| Crystal | Symmetry | System | Theory | Remark | Result | measured |
|---|---|---|---|---|---|---|
| N3Sc4 | R-3m, rhombohedral | - | r²SCAN | - | elastic constant (C11) 335 GPa; elastic constant (C12) 80.0 GPa; elastic constant (C13) 51.4 GPa; elastic constant (C33) 268 GPa; elastic constant (C44) 52.8 GPa; elastic constant (C14) 12.0 GPa | - |
| LiNdO4Ti | P4/nmm, tetragonal | - | r²SCAN | - | hole mass (in the ab plane) 2.8 m_e; hole mass (along c) 23 m_e | - |
| Li3O12SnV4 | P1, triclinic | - | r2SCAN+U | - | mean Bader basin volume (Li) 3.0 Å³; mean Bader basin volume (Sn) 9.9 Å³; mean Bader basin volume (V) 6.9 Å³; mean Bader basin volume (O) 12.6 Å³ | - |
| Mo4Na5O16Tb | I4_1/a, tetragonal | - | r²SCAN | - | electrons per atom (filled shells, Tb 5d) 1.1; band centre from the valence band top (filled shells, Tb 5d) -2.79 eV; electrons per atom (filled shells, Mo 4d) 3.4; band centre from the valence band top (filled shells, Mo 4d) -3.57 eV; electrons per atom (filled shells, O 2p) 4.8; band centre from the valence band top (filled shells, O 2p) -1.82 eV | - |
| O9Se3Tl2 | P2_1/c, monoclinic | - | r2SCAN+rVV10 | - | mean Bader basin volume (Tl) 15.8 Å³; mean Bader basin volume (Se) 15.5 Å³; mean Bader basin volume (O) 14.8 Å³ | - |
| Co3Fe2Ge | P-3m1, trigonal | uniaxial [0001] strain of -3% | MACE-MPA-0 (machine-learned potential) | - | lowest optical phonon at the zone centre (negative if imaginary) 142.4 cm⁻¹ | - |
| Ca2N4SrW | Pmn2_1, orthorhombic | - | r²SCAN | - | volume 17.6 Å³/atom | Ca2N4SrW (Pbca): volume 16.82 Å³/atom (diffraction) |
| As3Ga2In2P | P3m1, trigonal | - | r²SCAN | without LO-TO splitting | top optical phonon 330 cm-1 | - |
| BaI4O12Pd | P1, triclinic | - | r²SCAN | signs depend on the cell's orientation | second-harmonic coefficient (d14) -0.99 pm/V; second-harmonic coefficient (d31) -0.88 pm/V; second-harmonic coefficient (d22) -0.73 pm/V; second-harmonic coefficient (d16) -0.21 pm/V | - |
| B4Mn3 | Immm, orthorhombic | - | r²SCAN | - | resistivity times mean free path along worst axis 23.0 ×10⁻¹⁶ Ω m²; spin polarisation of current 38 % | - |
| Fe3Ge2SiTi3 | P-62m, hexagonal | - | r²SCAN | - | elastic constant (C11) 266 GPa; elastic constant (C12) 81.1 GPa; elastic constant (C13) 114 GPa; elastic constant (C33) 192 GPa; elastic constant (C44) 129 GPa | - |
| Al4RhZn | I4_1/amd, tetragonal | - | r2SCAN+rVV10 | - | volume 16.8 Å³/atom | - |
| Bi2I2SSe | Pm, monoclinic | - | r2SCAN+rVV10 | - | nearest neighbours (Bi–S) 2.67 Å; nearest neighbours (Bi–Se) 2.80 Å; nearest neighbours (Bi–I) 3.23 Å | - |
| BaN8OSi6 | Imm2, orthorhombic | C_O, in the growth limit that most favours this defect | r2SCAN with HSE06 band edges | - | formation energy with Fermi level at valence band top (charge +2) -0.36 eV; formation energy with Fermi level at valence band top (charge +1) 0.82 eV; formation energy with Fermi level at valence band top (charge 0) 3.18 eV; formation energy with Fermi level at valence band top (charge -1) 5.88 eV; formation energy with Fermi level at valence band top (charge -2) 9.47 eV | - |
| cubic Y2O3 | Ia-3 | F on O's site next to interstitial H | HSE06 | - | net spin moment (charge +2) 0 μB; net spin moment (charge 0) 0 μB; net spin moment (charge -1) 1 μB; net spin moment (charge -2) 0 μB | - |
| AlNbW | Imma, orthorhombic | - | HSE06 | without LO-TO splitting | top optical phonon 533 cm-1 | - |